Within HSE06 with spin–orbit coupling, electrons in Ca2ZrO4 in Pbam is found to have a maximum power factor divided by relaxation time at 300 K with a Seebeck coefficient magnitude of at least 100 μV/K of 5.3 ×10¹⁰ W/(m K² s).
PbMg2H6 in P4/mmm was studied in HSE06+BSE, where its binding energy E_bind of the lowest momentum-direct exciton equals 0.362 eV, its lowest dipole-allowed exciton energy equals 3.325 eV and its BSE refractive index at 589 nm equals 2.672.
Hg3STe2 in P1 was studied in MACE-MPA-0 (machine-learned potential), where its θD^el equals 108.7 K.
Within r2SCAN+rVV10 shifted to the HSE06 gap, cadmium manganese indium sulfide (CdMnIn4S8) in P-4 is found to have a computed optical absorption onset relative to Eg of 0.04 eV, a lowest photon energy with direct absorption coefficient α_dir ≥ 10 μm⁻¹ of 3.59 eV, a direct-transition absorption coefficient α(589 nm) of 0.00 per μm and an ideal solar cell efficiency for a 0.5 μm thick absorber with direct absorption only of 9.9 %.
terbium hafnium sulfide (Tb3HfS6) in Pnnm was studied in the free ion's multiplets, where its effective paramagnetic moment μ_eff of the isolated f-electron ion at 300 K equals 9.7 μB.
iron niobium telluride (FeNb4Te4) in Pbam was studied in r2SCAN+rVV10, where its Fe 3d projected DOS at the Fermi level (states/eV per Fe atom) equals 0.63, its Nb 4d projected DOS at the Fermi level (states/eV per Nb atom) equals 0.69, its Te 5s projected DOS at the Fermi level (states/eV per Te atom) equals 0.006 and its Te 5p projected DOS at the Fermi level (states/eV per Te atom) equals 0.12.
Cr2Pt3 intermetallic in I4/mmm was studied in MS0 (remark: doubtful), where its volume equals 14.1 Å3/atom.
Within Stillinger-Weber (force field), CdHgSTe in R3m (-3.6% biaxial strain in the (10-10) plane) is found to have a volume of 27.9 Å3/atom.
Y2CuSe in Cmcm was studied in r2SCAN, where its density of states at the Fermi energy equals 0.52 per eV per atom.
cinnabar-type HgSe was studied in r2SCAN+rVV10, where its ratio of bulk modulus to shear modulus equals 1.81, its speed of longitudinal sound waves equals 2.24 km s⁻¹, its shear-wave speed cs equals 1.26 km s⁻¹, its mean acoustic wave velocity equals 1.40 km s⁻¹, its θD equals 141 K and its minimum lattice thermal conductivity equals 0.30 W/m·K. Measurements on HgSe (F-43m) find a Debye temperature of 151 K (from elastic constants, 10 MHz pulse-echo elastic constants).
potassium molybdenum hydride (K2MoH7) in C2/c was studied in r2SCAN, where its c-axis hole mass mh,c equals 0.80 m_0.
Within r2SCAN+U, sodium iron oxide (Na3FeO3) in Cc is found to have an E above hull of 7 meV atom⁻¹ and a crystallographic density Dx of 3.00 g/cm^3.
Within r2SCAN, beta-UO2(SO4) in P21/c is found to have a computed energy band gap of 2.42 eV.
ordered Sr0.2Ca0.8O in C2/m was studied in r2SCAN, where its elastic constant C46 equals -3.4 GPa.
Within HSE06, K2ZnGeCl6 in R3 (+3% biaxial strain in the (10-10) plane) is found to have a minimum optical phonon frequency ω_min at the Γ point (imaginary modes negative) of 32.03 cm-1.
A neutral missing nitrogen atom (v(N)) in Y4SnN2S in P-6m2 (32-atom cell) was studied in LDA, where its near-Fermi-level density of states (DOS, window half-width ≈ 0.4 eV) equals 0.394 states/eV per atom.
Within HSEsol, cubic perovskite KMnF3 in Pm-3m is found to have a computed energy band gap of 4.93 eV.
bismuth tungsten oxide (Bi2WO6) in Pca21 (on the r2SCAN structure) was studied in mBJ, where its computed min. direct gap equals 2.99 eV.
A random substitutional alloy of ScSi0.733Ga0.267 in Cmcm was studied in r2SCAN, where its enthalpy of mixing equals -7.0 meV atom⁻¹, its Ω (regular solution model) equals -0.072 eV per shared site, its net spin magnetic moment per atom equals 0.00 μB/atom, its crystallographic density Dx equals 3.76 g/cm^3 and its excess volume relative to Vegard's law equals 0.0 %.
lutetium vanadium sulfide (LuVS4) in C2/c was studied in PBEsol, where its near-Fermi-level density of states (DOS, window half-width ≈ 0.4 eV) equals 0.359 states/eV per atom, its shear modulus (VRH average) equals 33.73 GPa, its VRH Young's modulus equals 89.30 GPa, its ν_VRH equals 0.324, its longitudinal acoustic velocity (polycrystalline average) equals 4.972 km s⁻¹ and its aggregate shear-wave velocity VS equals 2.538 km s⁻¹.
Within HSE06 with spin–orbit coupling, the In0.25Ga0.75P/In0.125Ga0.875As heterojunction on a (001) In0.1875Al0.8125P substrate is found to have a conduction band lineup (In0.125Ga0.875As measured from In0.25Ga0.75P) of -0.381 eV, a valence band lineup (In0.25Ga0.75P measured from In0.125Ga0.875As) of -0.632 eV, a computed bandgap of In0.25Ga0.75P of 2.180 eV and a computed bandgap of In0.125Ga0.875As of 1.167 eV.
Within r2SCAN, silver gold germanide (Ag2Au5Ge2) in P-1 is found to have an imaginary part of the interband dielectric function at 3 eV of 10 and an imaginary part of the interband dielectric function at 5 eV of 5.3.
C16H24N2NiO10S2 in P-1 was studied in r2SCAN+rVV10, where its valence-band effective DOS at 300 K equals 3.6e+20 per cm³, its ΔE to next VB (same spin) equals 0.07 eV and its energy separation between the spin-up and spin-down valence-band maxima equals 0.00 eV.
La2FeAl intermetallic in Cm was studied in r2SCAN, where its elastic constant C44 equals 1.8 GPa, its elastic constant C55 equals 11.5 GPa, its elastic constant C66 equals 21.5 GPa, its elastic constant C15 equals -1.9 GPa, its elastic constant C25 equals 3.2 GPa and its elastic constant C35 equals -1.2 GPa.